Computed values

When CdAl2Se4 (I-4) is measured, the band gap is 3.07 eV (single crystal, 85 K, transmittance and reflectance). According to HSE06@PBE, defect chalcopyrite cadmium aluminum selenide has a calculated Eg of 2.99 eV. According to G0W0 with spin-orbit coupling, CsLi₃Te₂ [P4/nmm] has a calculated Eg of 3.74 eV. At the DFT-HSE06 level, MgAl₂Te₄ [P4̄2m] shows a calculated Eg of 2.34 eV. Experiment gives unstrained CaSi2 (3-layer polytype, R-3m) a band gap of 0 eV (metallic, no gap). According to DFT-PBEsol, hR3-calcium disilicide (under uniaxial strain of +1.2% in the [11̄00] direction) has a calculated Eg of 0.00 eV. At the DFT-r2SCAN level, TiBe₂Ge [I4/mmm] shows a calculated Eg of 0.00 eV. In experiments on Ag2WO4 (Fd-3m), the band gap is 3.21 eV (powder, diffuse reflectance). At the DFT-PBEsol level, silver tungsten oxide [Fd3̄m] shows a calculated Eg of 1.48 eV. At the DFT-r2SCAN level, K₃Sb₂(NO₃)₂F₇ [C2/m] shows a calculated Eg of 3.63 eV. In experiments on unstrained Mn3Pt (cubic L1_2, Pm-3m), the band gap is 0 eV (metallic, no gap). At the DFT (LDA) level, Mn3Pt [P63/mmc] (+4.5% uniaxial strain along [1-100], other dimensions held) shows a calculated Eg of 0.00 eV. In the lab, BiSCl (Pnma) shows a band gap of 1.89 eV (experimental value quoted from Springer Materials). At the G0W0 with spin-orbit coupling level, BiSCl [P3m1] shows a calculated Eg of 1.86 eV. At the DFT-HSE06 level, RaHgTeS [Cmc21] shows a calculated Eg of 1.45 eV. According to PBE0@PBE, a two-dimensional structure of BiInI₂Br₄ [P1] (1 layer thick) has a calculated Eg of 3.79 eV. According to DFT-HSE06, Cu3AlS4 [Pmn21] has a calculated Eg of 0.00 eV.